Calculated properties

crystal & space group & system & method & result & experiment \\
\hline
Cd5SeTe4 & R3m & -1% biaxial strain in the (0001) plane & rev-vdW-DF2 & theoretical VBM–CBM gap 0.2 eV & unstrained Cd5SeTe4 (alloy, F-43m): band gap 1.43 eV (photoluminescence) \\
AgSnCrSe3(010) slab & Cmcm, #63 & film 14.4 angstroms in thickness & PBEsol+DMFT & maximum PM-phase persistent d-shell moment 3.255 μ_B; max. d-shell μ_inst 3.470 μ_B & - \\